Simulation summary

With r2SCAN+rVV10, we obtain for non-crystalline Si46B5N49 (density 2.811 g/cm³) (remark: a learned potential made the glass) a harmonic heat capacity (500 K) of 0.969 J/(g K) and a harmonic heat capacity (600 K) of 1.03 J/(g K).
With r2SCAN+rVV10, we obtain for C2H8Li2N8O8 [C2/c] an energy above hull of 416 meV/atom, a cohesive energy of 4.10 eV/atom and a density of 1.94 g/cm³.
With r2SCAN, we obtain for HfIr3 [Pm-3m] a highest mode slope of 1.6 cm-1/GPa, a highest mode Gruneisen parameter of 2.78, a least Gruneisen parameter of modes from 50 cm-1 of 2.4 and a bulk modulus of 300 GPa. Experimentally, HfIr3 (Pm-3m) has a bulk modulus of 279 GPa (powder, high-pressure X-ray diffraction).
Calculations on CdSn4O5 [I-4m2] (in the unit cell of CdZn4O5) with r2SCAN yield a lowest optical phonon at the zone centre (negative if imaginary) of -283.4 cm⁻¹.
Calculations on SrYAuTeSe2 [Cmcm] with r2SCAN+rVV10 yield a distance to the next valence band of 0.10 eV.
Calculations on PtC10N2H8Br2Cl2 [P-1] with r2SCAN+rVV10 yield a mean electron mass of 4.80 m_e.
With r2SCAN, we obtain for LaCeTh2N4 [P2/m] a sizes of spin moments (with spin-orbit coupling, Ce) of 0.80 μB.
Calculations on Ag4PuF10 [I4/m] with r2SCAN yield a site moments (Ag) of -0.32 μB and a site moments (Pu) of 3.50 μB.
With HSE06, we obtain for NaInTe2 [I4/mcm] an energy of formation of -0.71 eV/atom.
With r2SCAN, we obtain for Tb3CuSnS7 [P6_3] a rms displacement along one axis at 0 K (Tb) of 0.037 Å, a rms displacement along one axis at 0 K (Cu) of 0.052 Å, a rms displacement along one axis at 0 K (Sn) of 0.038 Å and a rms displacement along one axis at 0 K (S) of 0.051 Å.
With r2SCAN+rVV10, we obtain for Ba2BiScS5 [Cmc2_1] a distance to the next valence band of 0.73 eV.
Calculations on ZrCuGe [Pnma] with r2SCAN yield a colour CIELAB (L*) of 75, a colour CIELAB (a*) of 0.00, a colour CIELAB (b*) of 3 and a colour CIELAB (C*) of 3.